[r2SCAN] ScPd2Pb (Fm-3m), (111) surface, ending in Sc over Pd and, on the other side, ending in Pd over Pb: surface energy γ̄ (mean of top and bottom surfaces) = 1.25 J m⁻², mean surface stress (fxx + fyy)/2 (tension positive) = 1.0 N/m
[HSE06] AgMg2GaO4 (I-42m), +2.25% shear strain between [001] and [100]: frequency of the lowest Γ-point optical mode (negative values denote imaginary frequencies) = 90.69 1/cm
[PBEsol] CdAl₂ (Fm3̄m): formation enthalpy = 0.23 eV per atom
[r2SCAN] Cu₂CdSn₃S₈ (R3̄m): computed smallest same-k valence-to-conduction gap with SOC = 0.98 eV
[r2SCAN] BiMo₂S₂ (P2₁/m): average atomic basin volume of bismuth from Bader analysis = 28.6 Å3, average atomic basin volume of molybdenum from Bader analysis = 14.6 Å3, average atomic basin volume of sulfur from Bader analysis = 21.7 Å3
[r2SCAN] SmRu₂B₂ (Fddd): real permittivity ε′ at 633 nm = 7.0, absorptive part ε2 of the complex permittivity for 633 nm light = 24
[r2SCAN+rVV10 and r2SCAN] Bi4Se3S3 (Pmc21): Raman shift Δν̃ of the most intense peak = 174 1/cm, Raman peak area percent (strongest line) = 20, scattering efficiency of the most intense Raman band = 19000 ×10⁻⁹ per cm per sr, total Raman efficiency S_tot = 95000 ×10⁻⁹ per cm per sr, mean ε∞ = 13.60
[r2SCAN with spin–orbit coupling] AgInTeSe (Cc) (remark: The undoped crystal's own electrons and holes change the coefficient by 10 μV/K or more up to 10¹⁸ per cm³ at 600 K and up to 10¹⁹ at 900 K, and the second set's often at heavier doping and lower temperature too. Those values, of which some even have their sign reversed, hang on the gap, and on giving electrons and holes the same relaxation time. r2SCAN usually makes a gap too narrow. HSE06 gives these bands a gap of 0.81 eV): Seebeck coefficient at zero doping and T = 300 K = -478 μV/K, Seebeck coefficient at zero doping and T = 600 K = -261 μV/K, Seebeck coefficient at zero doping and T = 900 K = -180 μV/K
[r2SCAN+U] trinickel tellurate (R3̄): formation enthalpy = -1.22 eV per atom; vs experiment: Ni3TeO6 (R3): formation enthalpy = -1.311 eV/atom (powder, 298 K, transpiration vapour pressure)
[HSE06] CaMgZn2(NH2)3F5 (P1): magnetic moment per atom = 0.00 μB per atom
[r2SCAN+rVV10] Ni2AlGe2 (P3m1): lowest mode Grüneisen parameter among Γ-point phonons above 50 cm⁻¹ = 1.52, mode Grüneisen parameter γi for the highest zone-centre optical mode = 2.08, pressure-induced shift rate of the highest-frequency Raman peak = 5.00 cm⁻¹ per GPa, pressure derivative of the highest zone-centre vibrational frequency = 5.00 cm⁻¹ per GPa, ω_max(Γ) without LO-TO splitting = 342 1/cm, bulk modulus B under hydrostatic conditions = 142 GPa
[r2SCAN] Zr₃TiO (Pm3̄m) (remark: without LO-TO splitting): top zone-centre optical mode = 492 1/cm
[r2SCAN] HfRhPdPt (Pmmm): lightness (L*) = 78, a* value = 1, color parameter b* = -5, C* = 5
[HSE06] Na₂Cu₂ThS₄ (C2/m): computed smallest valence-to-conduction band separation at the same k-point = 1.84 eV, computed electronic band gap Eg with SOC included = 1.84 eV, computed smallest same-k valence-to-conduction gap with SOC = 1.84 eV
[r2SCAN] Al2Se2S (Imm2), (130) surface: E_vac − E_VBM = 6.64 eV
[rigid-ion Morse (force field)] ZnTiO3 (P-1), +1% biaxial strain in the (001) plane: strain energy per atom = 1.084 meV/atom, mean in-plane stress σ∥ (positive = tensile) = 1.215 GPa
[MS1] TaC₂ (P6/mmm): volume = 9.2 Å³/atom
[r2SCAN+rVV10] Ag₂HgSiTe₄ (I4̄2m): energy separation between the two highest valence bands = 0.00 eV
[PBEsol] CdHgZn2S4 (Cm), at 6 GPa: volume = 20.4 Å³/atom
[r2SCAN] (001)-oriented ThHg₂Sn surface (P4/mmm): E_vac − EF = 4.01 eV
[PBEsol+SOC] CsTiI₃ (P6₃/mmc), (101̄0)-plane biaxial strain: +2%: computed E_gap = 0.00 eV
[r2SCAN+rVV10] C3H2AgN3O3 (P21/c): shear modulus of elasticity = 10.7 GPa, modulus of elasticity in tension = 29.0 GPa, ν = 0.36, theoretical density = 3.14 g cm⁻³, incompressibility K = 26.9 GPa, elastic anisotropy index Aᵁ = 14
[r2SCAN] Y₄GaN₅ (Immm), fixed Sc₄GaN₅ cell (remark: without LO-TO splitting): top zone-centre optical mode = 774 1/cm
[r2SCAN] Ba2Ti7O16 (R-3) (remark: has imaginary modes): high-frequency relative permittivity = 6.47, refractive index (RI) = 2.54, birefringence magnitude = 0.099, sub-bandgap reflectance = 0.190, electronic polarizability αe = 43.0 Å³ per formula unit, maximum polar LO phonon wavenumber = 744 1/cm